At the PET-OMAD-S (machine-learned potential) level, AlB2-type TiB2 (P6/mmm) (at 2.5 GPa) shows a lowest optical phonon at the zone centre (negative if imaginary) of 509.4 cm⁻¹, a mean linear thermal expansion coefficient at 300 K of 5.485 10⁻⁶/K, a thermal expansion coefficient across the c axis at 300 K of 2.115 10⁻⁶/K, a thermal expansion coefficient along the c axis at 300 K of 12.23 10⁻⁶/K, a mean Grüneisen parameter at 300 K of 1.416 and a heat capacity at constant pressure at 300 K of 43.95 J/(mol K). As measured, TiB2 (P6/mmm) at ambient pressure has a linear thermal expansion coefficient of 7.8 10⁻⁶/K (mean coefficient), a linear thermal expansion coefficient of 6.63 10⁻⁶/K (polycrystal, in the basal plane, 298 to 1023 K, high-temperature X-ray diffraction), a linear thermal expansion coefficient of 8.65 10⁻⁶/K (along c, 300 to 1000 K, X-ray diffraction) and a heat capacity of 10.58 cal/(mol K) (298 K). According to PBE, antifluorite Na₂S (Fm3̄m, cubic) has a lowest optical phonon at the zone centre (negative if imaginary) of 183.2 cm⁻¹, a mean linear thermal expansion coefficient at 300 K of 27.02 10⁻⁶/K, a mean Grüneisen parameter at 300 K of 1.376, a heat capacity at constant pressure at 300 K of 73.11 J/(mol K) and an entropy at 298.15 K of 97.68 J/(mol K). In the lab, it shows a heat capacity of 82.8 J/(mol K) (298 K) and a standard entropy of 96.2 J/(mol K) (cubic, 298 K). At the PBEsol level, half-Heusler MgNiSb (F-43m) shows a lowest optical phonon at the zone centre (negative if imaginary) of 178.1 cm⁻¹, a mean linear thermal expansion coefficient at 300 K of 13.15 10⁻⁶/K, a mean Grüneisen parameter at 300 K of 1.697, a heat capacity at constant pressure at 300 K of 72.30 J/(mol K) and an entropy at 298.15 K of 95.01 J/(mol K). At the PET-OMAD-S (machine-learned potential) level, chalcopyrite AgGaTe₂ shows a lowest optical phonon at the zone centre (negative if imaginary) of 31.77 cm⁻¹, a mean linear thermal expansion coefficient at 300 K of 8.897 10⁻⁶/K, a mean Grüneisen parameter at 300 K of 0.918, a heat capacity at constant pressure at 300 K of 97.32 J/(mol K) and an entropy at 298.15 K of 177.92 J/(mol K). When AgGaTe2 (I-42d) is measured, the linear thermal expansion coefficient is 4.2 10⁻⁶/K and the standard entropy is 186.8 J/(mol K) (298 K, EMF). At the PET-OMAD-S (machine-learned potential) level, SrCd₂Si₂ (I4/mmm, tetragonal) shows a lowest optical phonon at the zone centre (negative if imaginary) of 52.19 cm⁻¹, a mean linear thermal expansion coefficient at 300 K of 22.62 10⁻⁶/K, a mean Grüneisen parameter at 300 K of 2.263, a heat capacity at constant pressure at 300 K of 123.00 J/(mol K) and an entropy at 298.15 K of 190.30 J/(mol K). According to PET-OMAD-S (machine-learned potential), hexagonal ZnTe (P6₃mc, hexagonal) (at 4.5 GPa) has a lowest optical phonon at the zone centre (negative if imaginary) of 33.93 cm⁻¹, a mean linear thermal expansion coefficient at 300 K of 3.524 10⁻⁶/K, a thermal expansion coefficient across the c axis at 300 K of 3.337 10⁻⁶/K, a thermal expansion coefficient along the c axis at 300 K of 3.897 10⁻⁶/K, a mean Grüneisen parameter at 300 K of 0.485 and a heat capacity at constant pressure at 300 K of 47.62 J/(mol K). When ZnTe (F-43m) at ambient pressure is measured, the linear thermal expansion coefficient is 8.3 10⁻⁶/K. When ZnTe (sphalerite, F-43m) at ambient pressure is measured, the linear thermal expansion coefficient is 8.19 10⁻⁶/K (300 K) and the heat capacity is 51 J/(mol K) (298 K). When ZnTe (zincblende, F-43m) at ambient pressure is measured, the Grüneisen parameter is 0.07 (low-temperature limit, from thermal expansion). According to PBEsol, wurtzite HgS has a lowest optical phonon at the zone centre (negative if imaginary) of 24.74 cm⁻¹, a mean linear thermal expansion coefficient at 300 K of 2.972 10⁻⁶/K, a thermal expansion coefficient across the c axis at 300 K of 0.702 10⁻⁶/K, a thermal expansion coefficient along the c axis at 300 K of 7.512 10⁻⁶/K, a mean Grüneisen parameter at 300 K of 0.346 and a heat capacity at constant pressure at 300 K of 47.02 J/(mol K). Measurements on HgS (P3121) find a heat capacity of 48.4 J/(mol K) (298.15 K, evaluated compilation). Measurements on HgS (cinnabar, P3121) find a linear thermal expansion coefficient of 21.17 10⁻⁶/K (along c, 298 K). Measurements on HgS (trigonal, P3121) find a linear thermal expansion coefficient of 18.1 10⁻⁶/K (in the basal plane, 293 to 473 K). Measurements on HgS (zincblende, F-43m) find a linear thermal expansion coefficient of 7.7 10⁻⁶/K (300 K). At the PBEsol level, Ge₅Si (I4̄m2, tetragonal) shows a lowest optical phonon at the zone centre (negative if imaginary) of 75.90 cm⁻¹, a mean linear thermal expansion coefficient at 300 K of 5.498 10⁻⁶/K, a mean Grüneisen parameter at 300 K of 0.708, a heat capacity at constant pressure at 300 K of 136.20 J/(mol K) and an entropy at 298.15 K of 180.36 J/(mol K). According to PBEsol, PtCu₃ (Pm3̄m, cubic) has a lowest optical phonon at the zone centre (negative if imaginary) of 143.9 cm⁻¹, a mean linear thermal expansion coefficient at 300 K of 11.38 10⁻⁶/K, a mean Grüneisen parameter at 300 K of 2.099, a heat capacity at constant pressure at 300 K of 97.64 J/(mol K) and an entropy at 298.15 K of 135.20 J/(mol K). According to PET-OMAD-S (machine-learned potential), monoclinic HfO₂ has a lowest optical phonon at the zone centre (negative if imaginary) of 118.5 cm⁻¹, a mean linear thermal expansion coefficient at 300 K of 3.881 10⁻⁶/K, a mean Grüneisen parameter at 300 K of 0.730, a heat capacity at constant pressure at 300 K of 57.24 J/(mol K) and an entropy at 298.15 K of 56.37 J/(mol K). In the lab, HfO2 (P21/c) shows a linear thermal expansion coefficient of 6.5 10⁻⁶/K (monoclinic, 273 to 673 K), a heat capacity of 60.3 J/(mol K) (298.15 K, evaluated compilation) and a standard entropy of 59.4 J/(mol K) (monoclinic, 298 K). According to PET-OMAD-S (machine-learned potential), LiPt (P-6m2) has a lowest optical phonon at the zone centre (negative if imaginary) of 223.2 cm⁻¹, a mean linear thermal expansion coefficient at 300 K of 8.168 10⁻⁶/K, a thermal expansion coefficient across the c axis at 300 K of 7.688 10⁻⁶/K, a thermal expansion coefficient along the c axis at 300 K of 9.126 10⁻⁶/K, a mean Grüneisen parameter at 300 K of 1.098 and a heat capacity at constant pressure at 300 K of 43.82 J/(mol K). At the PET-OMAD-S (machine-learned potential) level, hexagonal-diamond Ge (at 6 GPa) shows a lowest optical phonon at the zone centre (negative if imaginary) of 47.79 cm⁻¹, a mean linear thermal expansion coefficient at 300 K of 5.860 10⁻⁶/K, a thermal expansion coefficient across the c axis at 300 K of 8.913 10⁻⁶/K, a thermal expansion coefficient along the c axis at 300 K of -0.246 10⁻⁶/K, a mean Grüneisen parameter at 300 K of 0.872 and a heat capacity at constant pressure at 300 K of 22.94 J/(mol K). Experiment gives Ge (Fd-3m) at ambient pressure a linear thermal expansion coefficient of 5.6 10⁻⁶/K (273 to 373 K) and a Grüneisen parameter of 0.785 (295 K, from compiled thermal expansion). Experiment gives Ge (cubic, Fd-3m) at ambient pressure a linear thermal expansion coefficient of 5.9 10⁻⁶/K (298 K). Experiment gives Ge (diamond, Fd-3m) at ambient pressure a linear thermal expansion coefficient of 5.8 10⁻⁶/K and a heat capacity of 22.5 J/(mol K) (273 to 373 K). According to PET-OMAD-S (machine-learned potential), thiogallate-type CdAl₂Se₄ has a lowest optical phonon at the zone centre (negative if imaginary) of 63.44 cm⁻¹, a mean linear thermal expansion coefficient at 300 K of 8.149 10⁻⁶/K, a mean Grüneisen parameter at 300 K of 0.578, a heat capacity at constant pressure at 300 K of 161.35 J/(mol K) and an entropy at 298.15 K of 245.14 J/(mol K). According to PET-OMAD-S (machine-learned potential), NaYS₂ (R3̄m, rhombohedral) (at 1 GPa) has a lowest optical phonon at the zone centre (negative if imaginary) of 133.2 cm⁻¹, a mean linear thermal expansion coefficient at 300 K of 13.73 10⁻⁶/K, a thermal expansion coefficient across the c axis at 300 K of 13.69 10⁻⁶/K, a thermal expansion coefficient along the c axis at 300 K of 13.80 10⁻⁶/K, a mean Grüneisen parameter at 300 K of 1.268 and a heat capacity at constant pressure at 300 K of 94.08 J/(mol K). At the PBEsol level, xenotime YPO₄ (I4₁/amd, tetragonal) shows a lowest optical phonon at the zone centre (negative if imaginary) of 110.2 cm⁻¹, a mean linear thermal expansion coefficient at 300 K of 4.583 10⁻⁶/K, a thermal expansion coefficient across the c axis at 300 K of 4.353 10⁻⁶/K, a thermal expansion coefficient along the c axis at 300 K of 5.045 10⁻⁶/K, a mean Grüneisen parameter at 300 K of 0.838 and a heat capacity at constant pressure at 300 K of 100.50 J/(mol K). In experiments on it, the linear thermal expansion coefficient is 6.2 10⁻⁶/K (zircon, 293 to 1273 K, dilatometer), the linear thermal expansion coefficient is 6 10⁻⁶/K (zircon, along c, 293 to 1293 K, high-temperature XRD) and the heat capacity is 99.24 J/(mol K) (298.15 K, experimental value quoted from Gavrichev et al. 2010). According to PBEsol, matlockite (PbFCl) (P4/nmm, tetragonal) has a lowest optical phonon at the zone centre (negative if imaginary) of 45.33 cm⁻¹, a mean linear thermal expansion coefficient at 300 K of 28.73 10⁻⁶/K, a thermal expansion coefficient across the c axis at 300 K of 30.37 10⁻⁶/K, a thermal expansion coefficient along the c axis at 300 K of 25.45 10⁻⁶/K, a mean Grüneisen parameter at 300 K of 2.462 and a heat capacity at constant pressure at 300 K of 76.02 J/(mol K). According to PBEsol, Hf₂Cd (I4/mmm, tetragonal) has a lowest optical phonon at the zone centre (negative if imaginary) of 88.78 cm⁻¹, a mean linear thermal expansion coefficient at 300 K of 9.310 10⁻⁶/K, a thermal expansion coefficient across the c axis at 300 K of 12.31 10⁻⁶/K, a thermal expansion coefficient along the c axis at 300 K of 3.303 10⁻⁶/K, a mean Grüneisen parameter at 300 K of 1.404 and a heat capacity at constant pressure at 300 K of 75.33 J/(mol K). According to PET-OMAD-S (machine-learned potential), Si₂N₂O (Cmc2₁, orthorhombic) has a lowest optical phonon at the zone centre (negative if imaginary) of 179.8 cm⁻¹, a mean linear thermal expansion coefficient at 300 K of 1.471 10⁻⁶/K, a mean Grüneisen parameter at 300 K of 0.280, a heat capacity at constant pressure at 300 K of 70.25 J/(mol K) and an entropy at 298.15 K of 54.80 J/(mol K). In experiments on Si2N2O (Cmc21), the linear thermal expansion coefficient is 4.3 10⁻⁶/K (ceramic, 298 to 1273 K) and the standard entropy is 45.35 J/(mol K) (sinoite, 298.15 K). At the PBEsol level, tetragonal MgF₂ shows a lowest optical phonon at the zone centre (negative if imaginary) of 83.37 cm⁻¹, a mean linear thermal expansion coefficient at 300 K of 9.708 10⁻⁶/K, a thermal expansion coefficient across the c axis at 300 K of 7.889 10⁻⁶/K, a thermal expansion coefficient along the c axis at 300 K of 13.35 10⁻⁶/K, a mean Grüneisen parameter at 300 K of 0.953 and a heat capacity at constant pressure at 300 K of 61.26 J/(mol K). Experimentally, it has a linear thermal expansion coefficient of 10.4 10⁻⁶/K (ceramic, 300 K, hot pressed), a linear thermal expansion coefficient of 8.9 10⁻⁶/K (single crystal, in the basal plane, at 273 or 293 K), a linear thermal expansion coefficient of 13.6 10⁻⁶/K (rutile, along c, 298 K), a Grüneisen parameter of 1.207 (rutile, 298 K, using Hill average bulk modulus, pulse ultrasonic) and a heat capacity of 61.59 J/(mol K) (298.15 K, evaluated compilation). According to PET-OMAD-S (machine-learned potential), calcite-type ScBO₃ (R3̄c, rhombohedral) has a lowest optical phonon at the zone centre (negative if imaginary) of 185.8 cm⁻¹, a mean linear thermal expansion coefficient at 300 K of 6.067 10⁻⁶/K, a mean Grüneisen parameter at 300 K of 1.091, a heat capacity at constant pressure at 300 K of 80.75 J/(mol K) and an entropy at 298.15 K of 70.60 J/(mol K). Measurements on ScBO3 (R-3c) find a linear thermal expansion coefficient of 1.24 10⁻⁶/K (calcite type, in the basal plane, 298 K). At the PBEsol level, RuTe₂ (Pa3̄, cubic) shows a lowest optical phonon at the zone centre (negative if imaginary) of 100.9 cm⁻¹, a mean linear thermal expansion coefficient at 300 K of 6.995 10⁻⁶/K, a mean Grüneisen parameter at 300 K of 1.522, a heat capacity at constant pressure at 300 K of 71.25 J/(mol K) and an entropy at 298.15 K of 96.54 J/(mol K). In the lab, RuTe2 (Pa-3) shows a heat capacity of 72.42 J/(mol K) (powder, 298.15 K, adiabatic calorimetry) and a standard entropy of 94.95 J/(mol K) (powder, 298.15 K, adiabatic calorimetry). At the LDA level, AlH₃ (R3̄c, rhombohedral) shows a lowest optical phonon at the zone centre (negative if imaginary) of 285.7 cm⁻¹, a mean linear thermal expansion coefficient at 300 K of 8.133 10⁻⁶/K, a thermal expansion coefficient across the c axis at 300 K of 10.22 10⁻⁶/K, a thermal expansion coefficient along the c axis at 300 K of 3.961 10⁻⁶/K, a mean Grüneisen parameter at 300 K of 0.467 and a heat capacity at constant pressure at 300 K of 39.732 J/(mol K). As measured, AlH3 (R-3c) has a heat capacity of 40.2 J/(mol K) (single crystal, 298 K). At the PET-OMAD-S (machine-learned potential) level, zircon-type ScAsO₄ (I4₁/amd, tetragonal) shows a lowest optical phonon at the zone centre (negative if imaginary) of 96.66 cm⁻¹, a mean linear thermal expansion coefficient at 300 K of 4.931 10⁻⁶/K, a mean Grüneisen parameter at 300 K of 0.815, a heat capacity at constant pressure at 300 K of 110.28 J/(mol K) and an entropy at 298.15 K of 107.10 J/(mol K). At the PET-OMAD-S (machine-learned potential) level, TiAl₂ (Cmcm, orthorhombic) shows a lowest optical phonon at the zone centre (negative if imaginary) of 172.5 cm⁻¹, a mean linear thermal expansion coefficient at 300 K of 11.74 10⁻⁶/K, a mean Grüneisen parameter at 300 K of 1.469, a heat capacity at constant pressure at 300 K of 67.86 J/(mol K) and an entropy at 298.15 K of 73.17 J/(mol K). According to PET-OMAD-S (machine-learned potential), pyrite-type OsSe₂ has a lowest optical phonon at the zone centre (negative if imaginary) of 110.3 cm⁻¹, a mean linear thermal expansion coefficient at 300 K of 7.864 10⁻⁶/K, a mean Grüneisen parameter at 300 K of 1.704, a heat capacity at constant pressure at 300 K of 70.32 J/(mol K) and an entropy at 298.15 K of 88.17 J/(mol K). At the PBEsol level, calcite-type ZnCO₃ (at 10 GPa) shows a lowest optical phonon at the zone centre (negative if imaginary) of 143.9 cm⁻¹, a mean linear thermal expansion coefficient at 300 K of 6.990 10⁻⁶/K, a mean Grüneisen parameter at 300 K of 1.238, a heat capacity at constant pressure at 300 K of 77.05 J/(mol K) and an entropy at 298.15 K of 73.95 J/(mol K). Experiment gives ZnCO3 (R-3c) at ambient pressure a heat capacity of 79.7 J/(mol K) (298 K). Experiment gives ZnCO3 (calcite type, R-3c) at ambient pressure a linear thermal expansion coefficient of 9.07 10⁻⁶/K (in the basal plane, 298 K). Experiment gives ZnCO3 (smithsonite, R-3c) at ambient pressure a standard entropy of 82.4 J/(mol K) (298 K). According to PET-OMAD-S (machine-learned potential), KLuS2 (R-3m) has a lowest optical phonon at the zone centre (negative if imaginary) of 92.53 cm⁻¹, a mean linear thermal expansion coefficient at 300 K of 7.075 10⁻⁶/K, a thermal expansion coefficient across the c axis at 300 K of 10.67 10⁻⁶/K, a thermal expansion coefficient along the c axis at 300 K of -0.114 10⁻⁶/K, a mean Grüneisen parameter at 300 K of 0.555 and a heat capacity at constant pressure at 300 K of 95.60 J/(mol K). According to PBEsol, TiZr₂N₃ (I4/mmm, tetragonal) has a lowest optical phonon at the zone centre (negative if imaginary) of 171.7 cm⁻¹, a mean linear thermal expansion coefficient at 300 K of 6.574 10⁻⁶/K, a mean Grüneisen parameter at 300 K of 1.792, a heat capacity at constant pressure at 300 K of 119.16 J/(mol K) and an entropy at 298.15 K of 112.20 J/(mol K). According to PBEsol, F₂Pb (Fm3̄m, cubic) has a lowest optical phonon at the zone centre (negative if imaginary) of 113.6 cm⁻¹, a mean linear thermal expansion coefficient at 300 K of 25.84 10⁻⁶/K, a mean Grüneisen parameter at 300 K of 2.613, a heat capacity at constant pressure at 300 K of 75.12 J/(mol K) and an entropy at 298.15 K of 110.67 J/(mol K). In the lab, it shows a linear thermal expansion coefficient of 29 10⁻⁶/K (cubic, single crystal), a Grüneisen parameter of 0.8 (fluorite, low-temperature limit), a heat capacity of 74.28 J/(mol K) (fluorite, 300 K) and a standard entropy of 114.4 J/(mol K) (beta, 298.15 K). At the PBEsol level, orthorhombic BaBr2 (Pnma) shows a lowest optical phonon at the zone centre (negative if imaginary) of 27.76 cm⁻¹, a mean linear thermal expansion coefficient at 300 K of 27.72 10⁻⁶/K, a mean Grüneisen parameter at 300 K of 1.883, a heat capacity at constant pressure at 300 K of 77.10 J/(mol K) and an entropy at 298.15 K of 148.89 J/(mol K). In the lab, BaBr2 (Pnma) shows a heat capacity of 77 J/(mol K) (298 K) and a standard entropy of 146 J/(mol K) (298 K). At the PBEsol level, GaBP₂ (P4̄m2, tetragonal) shows a lowest optical phonon at the zone centre (negative if imaginary) of 159.9 cm⁻¹, a mean linear thermal expansion coefficient at 300 K of 4.233 10⁻⁶/K, a thermal expansion coefficient across the c axis at 300 K of 3.992 10⁻⁶/K, a thermal expansion coefficient along the c axis at 300 K of 4.717 10⁻⁶/K, a mean Grüneisen parameter at 300 K of 0.722 and a heat capacity at constant pressure at 300 K of 76.68 J/(mol K). According to PET-OMAD-S (machine-learned potential), L12 ScPd3 (Pm-3m) has a lowest optical phonon at the zone centre (negative if imaginary) of 138.0 cm⁻¹, a mean linear thermal expansion coefficient at 300 K of 10.03 10⁻⁶/K, a mean Grüneisen parameter at 300 K of 1.714, a heat capacity at constant pressure at 300 K of 96.76 J/(mol K) and an entropy at 298.15 K of 140.88 J/(mol K).